Computed values

CdLi2GeSe4 [No. 121] by r²SCAN → ρ_calc 4.36 g/cc, energy above the lowest-energy combination of other phases 6 meV/atom, cohesive energy of the solid 3.16 eV/atom [measured: CdLi2GeSe4 (orthorhombic): density = 4.357 g/cm³ (calculated from X-ray cell)]
RbAsCl4 [No. 2] by r2SCAN+rVV10 → mean atomic volume 29.8 Å^3/atom
Li5PS4Cl2 [No. 38], +1% biaxial strain in the (001) plane by GGA-PBEsol → conduction-band effective mass 1.25 m_0
ZrHfCAs [No. 156] by GGA-PBEsol (remark: without LO-TO splitting) → highest Γ-point phonon frequency 531 cm⁻¹
In5Sb [C2/m] by r2SCAN+rVV10 → ρ_calc 7.29 g/cc, Fermi-level density of states 0.41 per eV per atom
hexagonal magnesium diboride, +0.8% uniaxial strain along [0001] by GGA-PBEsol → bulk resistivity at room temperature 6.0 μΩ cm [measured: unstrained MgB2 (P6/mmm): resistivity = 9.6 μΩ cm (polycrystal, 300 K)]
AlB2-type molybdenum diboride by GGA-PBEsol → DOS near E_F (about ±0.4 eV) 0.466 states/eV per atom, Voigt–Reuss–Hill shear modulus 173.4 GPa, Young's modulus (Voigt–Reuss–Hill average) 440.9 GPa, second-order elastic constant C11 624.9 GPa, second-order elastic constant C12 141.5 GPa, second-order elastic constant C13 235.4 GPa [measured: MoB2 (phase not stated): Young's modulus = 569 GPa]
HgNa4Sb2 [No. 166] by r2SCAN with spin-orbit coupling → valence-band-edge spin splitting calculated with r²SCAN 0.000 meV, Rashba spin-orbit coupling strength at the top of the valence band in r2SCAN 0.00 eV Å, CBM spin splitting (r2SCAN) 0.000 meV, Rashba parameter at the conduction band minimum (r2SCAN) 0.00 eV Å, r2SCAN VBM valley splitting 0.000 meV
Zr4PtGeTe4 [No. 10] by GGA-PBE → mean atomic volume 27.3 Å^3/atom
ErKS2 [No. 166] by r²SCAN → ρ_calc 4.45 g/cc, energy above the lowest-energy combination of other phases -122 meV/atom
silver plumbite (Ag2PbO2) [No. 15] by HSE → computed E_gap 2.13 eV
Pb3CaS4 [No. 221] by PET-OMAD-S (machine-learned potential) → v_t (polycrystal) 2.069 km/s, θ_D from the mean sound velocity 234.6 K
W2ZrHfC2 [No. 156], 2 + 2 superlattice by GGA-PBEsol → mean atomic volume 13.9 Å^3/atom
AlB2-type zirconium diboride by GGA-PBE → softest optical mode frequency at q = 0 (negative if unstable) 447.8 cm⁻¹
Be3AgCuMg [No. 160] by r²SCAN → computed E_gap 0.00 eV
cubic antiperovskite BiCa3N by GGA-PBE → ρ_calc 4.81 g/cc, cohesive energy of the solid 3.73 eV/atom